{"formula": "TiAg2I6O18 (R-3, hexagonal axes, 81 atoms per cell, 293 K, diffraction)", "source": "experimental", "unit cell volume [Å³]": 1168}
{"formula": "Dy2O2Bi (ThCr2Si2 type, I4/mmm, 10 atoms per cell, polycrystal, nominal O amount 1.4, powder XRD Rietveld)", "source": "experimental", "unit cell volume [Å³]": 200}
{"formula": "AlB2 (C32, P6/mmm, 3 atoms per cell)", "source": "experimental", "unit cell volume [Å³]": 25.5}
{"formula": "NdOs4Sb12 (Im-3, 34 atoms per cell, X-ray diffraction)", "source": "experimental", "unit cell volume [Å³]": 804.1}
{"formula": "Th2N3 (P-3m1, Z = 1, 298 K, diffraction)", "source": "experimental", "unit cell volume [Å³]": 80.86}
{"formula": "SiSe2 (Ibam, Z = 4, diffraction)", "source": "experimental", "unit cell volume [Å³]": 339}
{"formula": "MgTiO3 (ilmenite, R-3, hexagonal axes, 30 atoms per cell, ceramic, hexagonal setting, X-ray diffraction)", "source": "experimental", "unit cell volume [Å³]": 307.4}
{"formula": "Ag3Ge5P6 (I-43m, Z = 4, diffraction)", "source": "experimental", "unit cell volume [Å³]": 1100}
{"formula": "ThN (rocksalt, Fm-3m, 8 atoms per cell)", "source": "experimental", "unit cell volume [Å³]": 137.9}
{"formula": "ThSi2 (P6/mmm, 3 atoms per cell, diffraction)", "source": "experimental", "unit cell volume [Å³]": 58.04}
{"formula": "TaC (NaCl type, Fm-3m, Z = 4, powder, 300 K, X-ray diffraction)", "source": "experimental", "unit cell volume [Å³]": 88.36}
{"formula": "ZnGeP2 (chalcopyrite, I-42d, Z = 4, 298 K)", "source": "experimental", "unit cell volume [Å³]": 319.3}
{"formula": "SrV3O7 (Pmmn, Z = 2, 250 K, diffraction)", "source": "experimental", "unit cell volume [Å³]": 295.7}
{"formula": "BaSn5 (hexagonal, AlB2-derived variant, P6/mmm, 6 atoms per cell, 300 K, powder x-ray diffraction with Si internal standard)", "source": "experimental", "unit cell volume [Å³]": 177.1}
{"formula": "Sr2Pd3P3 (Immm, Z = 4, diffraction)", "source": "experimental", "unit cell volume [Å³]": 605.3}
{"formula": "CuCl (ZnS type, F-43m, Z = 4)", "source": "experimental", "unit cell volume [Å³]": 159.2}